PET-MAD-S 1.6 (machine-learned potential) run on CsF4H2K (space group I422, #97) finished: cell volume per atom = 16.2 Å^3/atom
r2SCAN meta-GGA run on B2 CuPd (space group Pm-3m) finished: cell volume per atom = 13.2 Å^3/atom; vs measured: volume = 13.34 Å³/atom (diffraction)
GGA-PBE run on B6BeNa (space group R-3m, #166) finished: cell volume per atom = 8.9 Å^3/atom
r2SCAN meta-GGA run on K8O10P2 (space group C2/m, #12) finished: cell volume per atom = 17.5 Å^3/atom
r²SCAN+rVV10 run on MgCu2-type Ru2Th, spin-unpolarized finished: cell volume per atom = 18.3 Å^3/atom; vs measured: Ru2Th (Fd-3m): volume = 18.67 Å³/atom (diffraction)
DFT-LDA run on beta-trimagnesium diarsenide (space group P-3m1, #164) finished: cell volume per atom = 20.6 Å^3/atom; vs measured: Mg3As2 (Pn-3m): volume = 22.70 Å³/atom (diffraction)
GGA-PBE run on AgAs2Nd (space group P4/nmm, #129) finished: cell volume per atom = 21.9 Å^3/atom; vs measured: AgAs2Nd (Pmmn): volume = 21.34 Å³/atom (diffraction)
r²SCANh run on MgP4Zn (space group Pc, #7) finished: cell volume per atom = 21.3 Å^3/atom